In3Zr (D022, I4/mmm, Z = 2) | lab-measured | unit cell volume 175.8 Å³
FeI2 (CdI2 type, P-3m1, Z = 1) | lab-measured | unit cell volume 95.99 Å³
NiTiO3 (ilmenite, R-3, hexagonal axes, 30 atoms per cell) | lab-measured | unit cell volume 304.5 Å³
WN (P-6m2, 2 atoms per cell, diffraction) | lab-measured | unit cell volume 20.47 Å³
H2C2O (P212121, Z = 8, 200 K, diffraction) | lab-measured | unit cell volume 400.7 Å³
Ti2Ag (MoSi2 type (C11b), I4/mmm, 6 atoms per cell, converted to the accepted unit cell) | lab-measured | unit cell volume 103.8 Å³
C5H8O3N2 (P212121, 72 atoms per cell, 293 K, diffraction) | lab-measured | unit cell volume 637.4 Å³
CdC6O4N10H8 (C2/c, 116 atoms per cell, 193 K, diffraction) | lab-measured | unit cell volume 1227 Å³
Ta4SiTe4 (Pbam, 36 atoms per cell, diffraction) | lab-measured | unit cell volume 924 Å³
C3H8O3N6 (P212121, 80 atoms per cell, 85 K, diffraction) | lab-measured | unit cell volume 767.3 Å³
In3Sc (Cu3Au type, Pm-3m, Z = 1) | lab-measured | unit cell volume 89.73 Å³
SbSeI (Pnma, Z = 4, diffraction) | lab-measured | unit cell volume 373.8 Å³
SrCu2O2 (I41/amd, Z = 4, powder) | lab-measured | unit cell volume 293.9 Å³
Nb3Os (A15, Pm-3n, Z = 2) | lab-measured | unit cell volume 135.1 Å³
Nd2P2AuO (C2/m, Z = 4, 293 K, diffraction) | lab-measured | unit cell volume 471.5 Å³
C10H7MnN3O5 (P212121, 104 atoms per cell, 298 K, diffraction) | lab-measured | unit cell volume 1035 Å³